Calculated properties

Crystal, System, Method, V/N [A^3/atom], expt.
sinoite (disilicon dinitride oxide), under 8 GPa, PET-OMAD-S (machine-learned potential), 11.1, Si2N2O (Cmc21) at ambient pressure: volume = 11.76 Å³/atom (diffraction)